First-principles data

formula & symmetry & system & theory & remark & result & observed \\
\hline
TiP2O6F2 & P-3m1 & - & optB88-vdW & - & theoretical direct gap E$_{g}$,dir 2.408 eV & - \\
Mg6GeO8 & Fm-3m & +1.6% biaxial strain in the (001) plane, other dimensions held & hybrid DFT (HSE06) & - & theoretical direct gap E$_{g}$,dir 5.982 eV; strain-induced change in total energy 5.121 meV atom⁻¹; average in-plane normal stress (+ tensile, − compressive) 5.331 GPa & - \\
SrCaO$_{2}$ & R$\bar{3}$m & -1% equibiaxial strain in (0001) & r2SCANh & - & theoretical direct gap E$_{g}$,dir 4.953 eV & - \\
2H-CuAlO2 & P63/mmc & -3.6% biaxial strain in the (11-20) plane & PBEsol+D3(BJ) & - & theoretical direct gap E$_{g}$,dir 2.439 eV & - \\
SnZnTe$_{2}$ & P3m1 & - & HISS+SOC & - & theoretical direct gap E$_{g}$,dir 0.757 eV & - \\
Sr$_{2}$CaCl$_{6}$ & Immm & - & r2SCAN+D3(BJ) & - & theoretical direct gap E$_{g}$,dir 5.745 eV & - \\
Cs$_{2}$PdHgBr$_{6}$ & I4/mmm & ε_[100] = -1%, uniaxial & hybrid DFT (HSE06) & - & theoretical direct gap E$_{g}$,dir 2.628 eV; strain-induced change in total energy 0.155 meV atom⁻¹; σ$_{uniaxial}$ (tensile > 0) -0.123 GPa & - \\
4H-SnS2 & P63mc & at 6 GPa & DD-RSH-CAM & - & theoretical direct gap E$_{g}$,dir 2.280 eV; median optical excitation energy 6.406 eV & SnS2 (CdI2 type, P-3m1) at ambient pressure: smallest direct gap = 2.88 eV (single crystal, forbidden direct transitions, optical absorption) \\
NaScSn2O6 & R3 & - & WC & - & theoretical direct gap E$_{g}$,dir 2.458 eV & - \\
HgS (001) & P4$_{2}$/mnm & 12.5 Å thick layer & HSEsol+SOC & - & theoretical direct gap E$_{g}$,dir 1.225 eV & bulk HgS (hexagonal, P3121): band gap = 2.0 eV (300 K) \\
In$_{2}$Ga$_{2}$Te$_{3}$S$_{3}$ & Cm & - & evGW@r2SCAN & - & theoretical direct gap E$_{g}$,dir 1.316 eV & - \\
Ga2PSb & R3m & +1.2% biaxial strain in the (0001) plane & hybrid DFT (HSE06) & - & theoretical direct gap E$_{g}$,dir 0.233 eV; strain-induced change in total energy 3.219 meV atom⁻¹; average in-plane normal stress (+ tensile, − compressive) 1.719 GPa & - \\
Be$_{8}$CoIrAl$_{2}$ & P$\bar{4}$m2 & ε_[100] = -0.5%, uniaxial & PBEsol0 & doubtful: the k-points may have missed a band edge, or a crossing of bands & theoretical direct gap E$_{g}$,dir 1.653 eV & - \\
BeP$_{2}$ (001) & P2$_{1}$/c & 10.3 Å thick layer & HSE12s & - & theoretical direct gap E$_{g}$,dir 0.834 eV & - \\
LiScAlBiO$_{6}$ & R3 & - & DD-r2SCANH & - & theoretical direct gap E$_{g}$,dir 3.531 eV & - \\
In$_{3}$PAs$_{2}$ & I$\bar{4}$m2 & - & hybrid DFT (HSE06) & - & theoretical direct gap E$_{g}$,dir 0.700 eV; m$_{h}$* (harmonic average over directions) 0.104 m_0 & In3PAs2 (alloy, F-43m): band gap = 0.7 eV (0 K, transmission edge and photoluminescence) \\